Computed values

Li4(OH)3Cl (space group P21/m, no. 11) / r²SCAN / theoretical band gap Eg 5.38 eV
CmIr2P2 (space group P4/nmm, no. 129) / HSE06 / theoretical band gap Eg 0.00 eV
La2Ag7Al3 (space group P2/m) / r²SCAN / theoretical band gap Eg 0.00 eV
Zr4Co3Ni (space group Im-3m, no. 229) / r²SCAN / theoretical band gap Eg 0.00 eV
InGa3P2As2 (space group Amm2) / TPSS / theoretical band gap Eg 0.65 eV
C35H24N2O14Rh2 (space group P-1, no. 2) / HSE06 / theoretical band gap Eg 2.82 eV
CaPtO3 (space group Cmcm) / DD-r2SCANH / theoretical band gap Eg 3.29 eV
Cs4BrClF2 (space group P2/m) / HSE06 / theoretical band gap Eg 5.87 eV
MgHfZrPd (space group P4mm, no. 99), (110) facet, 6.9 Å film / HISS / theoretical band gap Eg 0.00 eV
InAl3Sb2As2 (space group Amm2, no. 38) / r²SCAN / theoretical band gap Eg 0.69 eV
TlSrF3 (space group Pm-3m, no. 221), on the lattice of TlYbF3 / HSE06 (remark: doubtful: two programs disagree under PBEsol) / theoretical band gap Eg 5.70 eV
C14H13BrN2O2S (space group P-1, no. 2) / HSE06 / theoretical band gap Eg 3.71 eV
K5LiAs2 (space group R-3m) / optB86b-vdW / theoretical band gap Eg 0.54 eV
CsRbAs2O5 (space group P1, no. 1) / r²SCAN / theoretical band gap Eg 4.32 eV
InSb2S4Cl (space group C2/m, no. 12), on the r2SCAN+rVV10 structure / r2SCAN0 / theoretical band gap Eg 2.97 eV [observed: band gap = 1.8 eV (UV-vis diffuse reflectance)]
V3Cr3Au2 (space group R32, no. 155), 1 + 1 superlattice / WC / theoretical band gap Eg 0.00 eV